compound & space group & system & functional & remark & result & observed \\
\hline
BaHgPaCl6 & P-31c & - & r2SCAN+rVV10 & - & magnitude of the Pa spin magnetic moment with spin-orbit coupling 0.86 μ_B; net spin magnetisation including spin-orbit coupling 0.93 μB per formula unit & - \\
Zn3Cu2Ca3 & Cmcm, orthorhombic & - & r²SCAN & - & L* value 87; CIELAB a* -2; CIE b* 4; CIELAB chroma C* 5 & - \\
Co2PtNi & P4/mmm & - & SOGGA11 & - & total magnetic moment per atom 1.2 μ_B/atom & - \\
Ta3ScMg2N6 & C2/m, monoclinic & - & r²SCAN & - & ε_2^inter(0.5 eV) 14; ε_2^inter(0.75 eV) 13; ε_2^inter(1 eV) 13; ε_2^inter(1.25 eV) 18; ε_2^inter(1.5 eV) 7.9; ε_2^inter(2 eV) 2.8 & - \\
SnLa2S5 (010) & Pbam, orthorhombic & top layer a half layer of SnS, then S, from the bulk band edges & HSE & - & E_vac − E_CBM 4.8 eV & - \\
monoclinic GaTe & C2/m & - & vdW-DF-cx & - & a-axis length 17.222 Å; unit-cell parameter b 4.102 Å; c 10.406 Å; crystallographic angle β 103.35 ° & a = 17.404, b = 4.077, c = 10.456 Å (on the paper's own axes) \\
RuCaB4 & Cmmm, orthorhombic & - & r²SCAN & - & L* value 71; CIELAB a* 3; CIE b* 0.00; CIELAB chroma C* 3 & - \\
Mn2NiNa2O6 & C2/m, monoclinic & - & r2SCAN+U & - & avg. Bader charge (Na) 0.88 e; avg. Bader charge (Ni) 1.29 e; avg. Bader charge (Mn) 1.98 e; avg. Bader charge (O) -1.17 e & - \\
Cu3O & P-31m & at 3 GPa & r2SCAN-L & - & atomic volume 11 Å³/atom & - \\
SrAg2TiS4 & I222 & - & r²SCAN & - & B_0 46 GPa & - \\
WZr2HfN4 & P2/m, monoclinic & - & PET-OMat-S (machine-learned potential) & - & lowest optical phonon frequency at Γ (imaginary shown as negative) -112.7 cm⁻¹ & - \\
InNaPo2 & I4/mcm, tetragonal & - & r2SCAN+rVV10 & - & electron effective mass 0.20 mₑ & - \\
ZnCa2O3 & Cmc2_1, orthorhombic & - & r²SCAN & - & electron polaron coupling constant α 1.73; electron polaron binding energy 118 meV; electron-polaron mass m_pol 0.58 mₑ; dimensionless Fröhlich hole–phonon coupling constant 5.42; averaged LO-phonon energy E_LO 67 meV & - \\
Al3Ga3S6TeSe2 & Cm & +1% biaxial strain in the (001) plane & GGA-PBEsol & - & calculated band gap 0.5 eV & - \\
Ta7Cu10Ga34 & Cmmm & - & r²SCAN & - & avg. Bader charge (Ta) 0.80 e; avg. Bader charge (Cu) -0.25 e; avg. Bader charge (Ga) -0.09 e & - \\
MoV2CrO6 & R3, rhombohedral & - & AM05 & - & N(E) within ~0.2 eV of E_F 0.619 states/eV per atom; spin polarization near E_F -15.50 %; largest single-site spin moment (m_max) 2.043 μ_B & - \\
frankdicksonite (BaF2) & - & Sr(Ba) center & r2SCAN with HSE06 band edges & - & zero-phonon line for electron capture in charge state +1 6.75 eV; Franck-Condon shift d_FC for capture of an electron by a center of charge +1 2.80 eV; mean phonon energy of the q → q − 1 electron-capture transition with q = +1 47 meV; HR factor S, lower limit (e⁻ capture, charge state +1) 60.3; classical electron capture barrier for charge state +1 1.39 eV; emission peak energy for radiative electron capture in charge state +1 3.94 eV & - \\
AgAlTe2 (103) grown on SrIn2O4 (100) & - & - & r2SCAN+rVV10 with HSE06 band edges & - & VBO (film relative to the substrate) 2.60 eV; CBO (film relative to the substrate) 1.07 eV & - \\
Y3Zn4Si2 & C2/m & - & r²SCAN & - & ω_p 3.11 eV; rms Fermi velocity ⟨v_F²⟩^(1/2) 4.29 ×10⁵ m/s; ρλ 23.5 ×10⁻¹⁶ Ω m²; lowest free-carrier plasma energy 2.18 eV; largest principal plasma frequency 3.49 eV; electrical resistivity times electron mean free path (ρ·λ) for transport along the best axis 18.6 ×10⁻¹⁶ Ω m² & - \\
Mn2Rb3Cl4F3 & Imm2, orthorhombic & - & r2SCAN+U & - & Néel temperature T_N 43 K; magnetic transition temperature (MFA) 86 K; Θ_CW -93 K; width of the magnon spectrum 8.9 meV; maximum spin wave speed c_max 5.1 km/s & - \\
double perovskite NbAlSr2O6 & - & +1% biaxial strain parallel to (110) & r²SCAN & - & static dielectric constant ε_0 28 & unstrained NbAlSr2O6 (Fm-3m): static permittivity 19 (ceramic, at 8.3 GHz, sintered in oxygen) \\
LuN & Fm-3m, cubic & - & r2SCAN shifted to the HSE06 gap & - & direct-transition absorption coefficient α(589 nm) 20 per μm; ideal solar conversion efficiency of a 0.5 micron thick PV cell without phonon-assisted absorption 13.1 % & - \\
MgSiO3 & P2_1/c, monoclinic & +2% biaxial strain parallel to (100) & GGA-PBEsol & without LO-TO splitting & highest-frequency Γ mode without LO–TO splitting 1106 cm⁻¹ & unstrained MgSiO3 (R-3): highest zone-centre phonon 802 cm⁻¹ (powder, 293 K, Raman spectroscopy) \\
Al2In3P2N2As & Pm, monoclinic & +3% strain along [001], no Poisson relaxation & GGA-PBEsol & - & E_strain 8.392 meV atom⁻¹; stress along the uniaxial loading direction (positive for tension) 4.661 GPa & - \\